Within r2SCAN+rVV10, Ir2P(110)/Nb2Se(100) is found to have a W_sep of 2.66 J/m², a shortest distance across the interface of 2.47 Å and a Φ(film) − Φ(substrate) of 1.14 eV. Within PBEsol, Ni2B (I4/mcm, #140) (at 4.5 gigapascals) is found to have an average volume per atom of 8.4 Å³ per atom. When Ni2B (I4/mcm) at ambient pressure is measured, the volume is 8.82 Å³/atom (diffraction). Ag14Mg2Te9 (P-1) was studied in r2SCAN+rVV10, where its average QTAIM atomic volume of Ag equals 21.7 Å³, its average QTAIM atomic volume of Mg equals 7.1 Å³ and its average QTAIM atomic volume of Te equals 35.2 Å³. Ti3Mn2N (R32) was studied in r2SCAN, where its crystal density equals 5.57 g/cm³, its cohesive energy (E_coh) equals 4.90 eV atom⁻¹ and its total density of states (TDOS) at E_F equals 0.51 per eV per atom. Within r2SCAN+rVV10 with HSE06 band edges, Mo(110) in contact with β-silicon nitride-type Si3N4(0001) is found to have an electron Schottky barrier of 3.68 eV. (NH4)6Sb4(SO4)3F12 (P3, #143) (structure relaxed with r2SCAN+D4) was studied in r2SCAN (remark: of the electrons alone, at long wavelengths), where its refractive index equals 1.60 and its birefringence Δn equals 0.00916. TlGaSSe (C2/m, #12) (uniaxially strained by -1.5% along [100]) was studied in DD-r2SCANH, where its theoretical lowest direct bandgap equals 1.518 eV. Within PBE0, 8H hexagonal perovskite LiBa4Ta3O12 is found to have an average volume per atom of 13.9 Å³ per atom. Experimentally, LiBa4Ta3O12 (P63mc) has a volume of 13.91 Å³/atom (diffraction). KAgNi2F6 (P4/mmm, #123) was studied in r2SCAN+U, where its theoretical smallest direct gap equals 3.66 eV. Within MVS, Ba3Ag2Cd2As4 (P-3m1, #164) is found to have a theoretical band gap E_g of 0.67 eV. antiperovskite Ba3SnO (Pm-3m) (+3.6% biaxial strain in the (110) plane, other dimensions held) was studied in LDA, where its strain energy per atom equals 23.28 meV/atom and its average in-plane stress (tensile positive) equals 3.346 GPa. A missing Zn atom (v(Zn)) in Sr2ZnWO6 (P21/c, #14) (Δμ at the growth limit of lowest defect ΔH_f) was studied in r2SCAN with HSE06 band edges (remark: The perfect crystal gains by a distortion that a defect or a carrier set off in another calculation, so it is probably unstable at 0 K, and these numbers are for the undistorted form), where its defect formation energy at mid-gap equals 1.35 eV. Within r2SCAN, CaIn5 (Cmmm, #65) is found to have a real part of the dielectric constant at a wavelength of 633 nm of -30 and an Im(ε) at 633 nm of 23. Mg3Rh3Sn (R-3m, #166) was studied in r2SCAN, where its absorption cross section per unit volume of a small sphere in water from 400 to 700 nm equals 20 μm²/μm³ and its absorption cross section per unit volume of a small sphere in water from 700 to 1350 nm equals 4.3 μm²/μm³. K2Hg(SeO3)2 (R-3m, #166) was studied in r2SCAN, where its energy above the ground-state hull equals 19 meV/atom, its cohesive energy (E_coh) equals 3.41 eV atom⁻¹, its crystal density equals 4.86 g/cm³ and its formation enthalpy with spin-orbit coupling equals -1.199 eV atom⁻¹. Within r2SCAN+U, gillespite-type CaCrSi4O10 is found to have an energy above the ground-state hull of 24 meV/atom and a crystal density of 2.93 g/cm³.